Simulation summary

Q: What does DFT (r2SCAN) give for a random alloy of SrHf0.125Zr0.875O3 (space group I4/mcm) (remark: The cell didn't keep the structure that is given, since the atoms of one kind of site moved 0.37 Å together, so its values are those of a distorted form)?
A: The heat of formation is -3.60 eV/atom.

Task: estimate the hybrid DFT (HSE06) result for zinc replacing gallium next to fluorine replacing oxygen in monoclinic Ga2O3.
Answer: M_tot (q = +1) 1 μB and M_tot (q = 0) 0 μB

Task: estimate the r2SCAN+rVV10 result for CaSb2F12 (space group C2).
Answer: average QTAIM charge of Ca 1.73 e, average QTAIM charge of Sb 3.40 e and average QTAIM charge of F -0.71 e

Q: What does DFT (r2SCAN) give for CuSe (space group F-43m)?
A: The Cu 3d PDOS at EF (states/eV/Cu atom) is 0.56 and the Se 4p PDOS at EF (states/eV/Se atom) is 0.99.

Q: What does r2SCAN+rVV10 give for ZnAl2I8 (space group C2/m)?
A: The zinc 3d occupation number per atom is 10, the occupied Zn 3d band centre relative to the VBM is -6.43 eV, the aluminum 3p occupation number per atom is 1.8, the iodine 5p occupation number per atom is 5.3 and the occupied I 5p band centre relative to the VBM is -1.55 eV.

Q: What does DFT (r2SCAN) give for CaPdZn (space group Pnma)?
A: The ρ is 5.88 g/cm^3, the E_coh is 3.20 eV/atom and the Fermi-level density of states is 0.346 per eV per atom.

Q: What does DFT (r2SCAN) give for TiNbAl4 (space group F-43m)?
A: The lowest optical-branch frequency at the BZ center (negative for an imaginary mode) is 129.1 cm-1.

Task: estimate the DFT (r2SCAN) result for BiGaO3 (space group R-3c).
Answer: magnetic moment 0.00 Bohr magnetons per atom

Task: estimate the r2SCAN+rVV10 result for TaO2(NO3) (space group Cmcm).
Answer: atomic volume 13.1 Å^3/atom

Q: What does DFT (r2SCAN) give for Nb2NiZn (space group P4/mmm)?
A: The ε1 at 633 nm is 1.1 and the imaginary part of the dielectric function at 633 nm is 19.

Q: What does Boltzmann equation in PBEsol give for MgO (temperature: 300)?
A: The average lattice thermal conductivity at 300 K from the Boltzmann transport equation (PBEsol) is 53.65 W/m·K, the smallest principal value of the PBEsol BTE lattice thermal conductivity tensor at 300 K is 53.65 W/m·K, the max/min anisotropy ratio of κ_lat at 300 K from Boltzmann transport calculations using the PBEsol functional is 1.00, the average phonon linewidth-to-frequency ratio at 300 K from the Boltzmann transport equation with PBEsol is 0.77 % and the relative contribution of phonon coherences to the lattice thermal conductivity at 300 K (BTE, PBEsol) is 0.42 %.
In experiments on it, the thermal conductivity is 37.7 W/(m K) (298 K).

Task: estimate the r2SCAN+U result for CaV3O(PO4)3 (space group P21).
Answer: atomic volume 12.0 Å^3/atom

Task: estimate the DFT (r2SCAN) result for MnRhPdZn (space group F-43m).
Answer: interband imaginary permittivity ε″ at 0.5 eV 51, interband imaginary permittivity ε″ at 0.75 eV 42, interband imaginary permittivity ε″ at 1 eV 35, interband imaginary permittivity ε″ at 1.25 eV 33, interband imaginary permittivity ε″ at 1.5 eV 24 and interband imaginary permittivity ε″ at 2 eV 22

Q: What does HSE06 + spin-orbit coupling give for CuPt-ordered Ga0.5Al0.5As?
A: The intrinsic Seebeck coefficient along the a axis at 900 K is -529 uV/K and the Seebeck coefficient along c at zero doping and T = 900 K is -412 uV/K.

Q: What does r2SCAN+rVV10 give for Ba4GeSb4 (space group P42/nmc)?
A: The average QTAIM charge of Ba is 1.31 e, the average QTAIM charge of Ge is -0.19 e and the average QTAIM charge of Sb is -1.27 e.

Task: estimate the hybrid DFT (HSE06) result for InPS4 (space group C2/m).
Answer: calculated band gap energy Eg of the free-standing monolayer 2.56 eV

Task: estimate the r2SCAN+rVV10 result for LuN (space group Fm-3m).
Answer: binding energy per atom relative to free atoms 6.85 eV/atom

Task: estimate the DFT-PBEsol result for Mn3Sn (space group P63/mmc).
Answer: electronic DOS in a window of about ±0.2 eV centered on the Fermi energy 1.038 states/eV per atom, spin polarization P close to the Fermi level 21.53 %, maximum site-projected spin moment 1.657 μB, magnetocrystalline anisotropy per atom (positive favours an easy axis over an easy plane) -0.079 meV per atom, magnetocrystalline anisotropy energy density (positive for an easy axis) -0.951 MJ/m³ and orbital moment m_orb of the most strongly magnetic element 0.020 μB
In the lab, it shows an ordered moment of 3 μB (for Mn, by neutron diffraction).

Task: estimate the hybrid DFT (HSE06) result for YHAt2 (space group P63/mmc).
Answer: calculated VBM–CBM gap 3.15 eV

Q: What does DFT (r2SCAN) give for Th2BiP (space group R-3m)?
A: The heat of formation is -1.28 eV/atom.

Q: What does r2SCAN+U shifted to the HSE06 gap give for Zn3Mn9O16 (space group P-4m2)?
A: The refractive index extrapolated to infinite wavelength is 2.13, the ε∞ is 4.54, the 589 nm refractive index is 2.22, the long-wavelength Δn is 0.289, the Δn at 589 nm is 0.309 and the νd is 14.

Task: estimate the TASK result for CO2 (space group P42/mnm) (external pressure of 1.5 GPa) (remark: doubtful).
Answer: directionally averaged hole effective mass (harmonic mean) 2.685 m_0

Q: What does DFT (r2SCAN) give for YZnSbO (space group P4/nmm)?
A: The B/G is 2.42, the P-wave velocity VP is 4.29 km s⁻¹, the shear-wave speed cs is 2.21 km s⁻¹, the Debye velocity is 2.48 km s⁻¹, the Debye temperature is 274 K and the minimum lattice thermal conductivity is 0.67 W/m·K.

Task: estimate the r2SCAN+rVV10 result for KNaAsSe3 (space group Cmcm).
Answer: heat of formation -0.80 eV/atom